Calculations on CoPt (space group P-3m1) with DFT-PBEsol yield an average DOS within approximately ±0.2 eV of the Fermi level of 0.723 states/eV per atom, a mean Fermi speed of 4.814 10⁵ m/s, a spin polarization near the Fermi level of -45.02 % and a maximum local spin moment of 1.838 Bohr magnetons. In experiments on CoPt (P4/mmm), the ordered moment is 1.7 μB (for Co, on a powder).